First-principles data

Pb2Li2Se3 in C2/m, using the Li2Sn2Se3 cell parameters; sX-LDA; theoretical smallest valence-to-conduction band gap at the same k-point 0.968 eV
Fe2GaV in Fm-3m, -0.75% biaxial strain in the (001) plane; r2SCAN (remark: doubtful: the gap is so narrow that the bands may be crossed or inverted); theoretical smallest valence-to-conduction band gap at the same k-point 0.448 eV
post-aragonite strontium carbonate; MS-PBEl; theoretical smallest valence-to-conduction band gap at the same k-point 5.277 eV
Al2BP3 in P3m1; rSCAN; theoretical smallest valence-to-conduction band gap at the same k-point 1.532 eV
ferroelectric sodium nitrite, at 5 GPa; HSE06@PBE; theoretical smallest valence-to-conduction band gap at the same k-point 4.408 eV [observed: NaNO2 (Imm2) at ambient pressure: optical gap = 3.14 eV (single crystal, 298 K, approximate, optical absorption edge)]
Al3PAs2 in P6_3mc, using the Ga3PAs2 cell parameters; HSEsol; theoretical smallest valence-to-conduction band gap at the same k-point 2.652 eV
ordered Ga0.2Al0.8P in I-4, under biaxial strain of +0.8% in the (001) plane; DD-RSH-CAM; theoretical smallest valence-to-conduction band gap at the same k-point 2.931 eV
Sr2Ba2NaB3N6 in Fmmm; HSE06; theoretical smallest valence-to-conduction band gap at the same k-point 3.810 eV; direction-averaged hole mass mh (harmonic mean) 0.756 m_e
H2CdF4 in C2/m; PBEsol+D3; theoretical smallest valence-to-conduction band gap at the same k-point 4.184 eV
wurtzite cadmium selenide, under biaxial strain of -1% in the (10-10) plane; r2SCAN; theoretical smallest valence-to-conduction band gap at the same k-point 1.088 eV [observed: unstrained CdSe (P63mc): band gap = 1.74 eV (300 K)]
tetragonal SrHfO3 in I4/mcm, +1% biaxial strain in the (001) plane; r2SCAN; theoretical smallest valence-to-conduction band gap at the same k-point 4.705 eV [observed: SrHfO3 (Pnma): band gap = 6.1 eV (film, spectroscopic ellipsometry)]
Cs2P2SO5 in Imm2, under biaxial strain of -1% in the (001) plane; HSE06; theoretical smallest valence-to-conduction band gap at the same k-point 5.577 eV
ordered LiTlS0.5Te1.5 in C2, under biaxial strain of +0.5% in the (001) plane; DD-r2SCANH+SOC; theoretical smallest valence-to-conduction band gap at the same k-point 1.372 eV
hafnium trisulfide in P2_1/m; optB88-vdW; theoretical smallest valence-to-conduction band gap at the same k-point 1.221 eV [observed: HfS3 (monoclinic ZrSe3-type, P21/m): smallest direct gap = 2.3 eV (nanostructure, UV-vis-NIR absorption)]
magnesite (magnesium carbonate) in R-3c, under biaxial strain of +1.5% in the (0001) plane; HSE06@PBE; theoretical smallest valence-to-conduction band gap at the same k-point 7.660 eV
ZnCd2PbSe4 in Pm, under biaxial strain of +2.4% in the (001) plane; LDA (remark: doubtful: the gap is so narrow that the bands may be crossed or inverted); theoretical smallest valence-to-conduction band gap at the same k-point 1.003 eV